r2SCAN+rVV10 run on Ba₂Mn₂Bi₂O in P6₃/mmc finished: quadrupole coupling size (Bi) = 193 MHz, highest NQR line (Bi) = 32.1 MHz, field gradient Vzz (O) = 3.84 ×10²¹ V/m², field gradient's asymmetry (O) = 0.03, quadrupole coupling size (O) = 2.38 MHz, highest NQR line (O) = 0.713 MHz
r2SCAN+rVV10 run on CaICl in C2/m finished: energy above hull = 21 meV/atom, cohesive energy = 3.97 eV/atom, density = 3.28 g/cm³, formation energy with spin-orbit coupling = -2.298 eV/atom
TPSS run on Ta3Mo in Cmcm finished: density of states within about 0.2 eV of the Fermi level = 1.021 states/eV per atom
hybrid DFT (HSE06) run on FeSbF₄ in C2/m finished: computed band gap = 0.2 eV
rVV10 run on CoPt₂NiAl₄ in Pmmm finished: density of states within about 0.4 eV of the Fermi level = 0.453 states/eV per atom, spin polarisation near the Fermi level = -10.07 %, largest spin moment on one atom = 0.801 μB
r2SCAN + SOC run on Ca₄Ta₂O₉ in P3̄c1 finished: r2SCAN gap with the coupling = 5.03 eV
DD-r2SCANH run on Cs₂TiCl₆ in Fm3̄m finished: computed band gap = 5.1 eV; vs measured: Cs2TiCl6 (Fm-3m): optical gap = 2.54 eV (film, optical absorption onset)
DFT (r2SCAN) run on hexagonal GaN, As-Zn pair (As(N)–Zn(Ga)) (remark: As_N–Zn_Ga can rearrange into a lower defect) finished: lowest energy found relative to the nearest pair (charge -1, 3.23 Å apart) = -0.01 eV, lowest energy found relative to the nearest pair (charge -1, 3.73 Å apart) = 0.09 eV, lowest energy found relative to the nearest pair (charge -1, 3.74 Å apart) = 0.09 eV, lowest energy found relative to the nearest pair (charge -1, 4.54 Å apart) = 0.12 eV
Stillinger-Weber (force field) run on Hg₇SeTe₆ in R3m finished: volume = 33 Å³/atom
DFT (r2SCAN) run on ScIrGa₄Al in P4/mmm finished: volume = 17 Å³/atom
DFT (r2SCAN) run on ZrNi2Pd in P4/mmm finished: field gradient Vzz (Zr) = 0.48 ×10²¹ V/m², field gradient's asymmetry (Zr) = 0.00, quadrupole coupling size (Zr) = 2.06 MHz, highest NQR line (Zr) = 0.617 MHz, field gradient Vzz (Ni) = -3.96 ×10²¹ V/m², field gradient's asymmetry (Ni) = 0.67
DFT (r2SCAN) run on ScHfGe in P4/nmm finished: field gradient Vzz (Sc) = -3.41 ×10²¹ V/m², field gradient's asymmetry (Sc) = 0.00, quadrupole coupling size (Sc) = 18.2 MHz, highest NQR line (Sc) = 3.89 MHz, field gradient Vzz (Hf) = -2.51 ×10²¹ V/m², field gradient's asymmetry (Hf) = 0.00
DFT (r2SCAN) run on MgIn(BO3)2 in R-3 finished: nearest neighbours (B–O) = 1.37 Å, nearest neighbours (Mg–O) = 2.10 Å, nearest neighbours (In–O) = 2.17 Å
r2SCAN+rVV10 run on TlRuH₂F₈ in C2/m finished: hole mass (along c) = 0.91 m_e, hole mass (normal to the bc plane) = 25 m_e, hole mass (along b) = 40 m_e
r2SCAN+U run on KCr3(SO4)2(OH)6 in R-3m finished: quadrupole coupling size (Cr) = 18.7 MHz, highest NQR line (Cr) = 9.35 MHz, field gradient Vzz (H) = 3.87 ×10²¹ V/m², field gradient's asymmetry (H) = 0.08, quadrupole coupling size (H) = 0.268 MHz, highest NQR line (H) = 0.206 MHz; vs measured: quadrupole coupling = 0.214 MHz (for H, for ²H, by magic-angle-spinning NMR, on a deuterated powder)
r2SCAN+rVV10 run on Ba₂LaGaS₅ in P1̄ finished: quadrupole coupling size (Ga) = 17.5 MHz, highest NQR line (Ga) = 9.82 MHz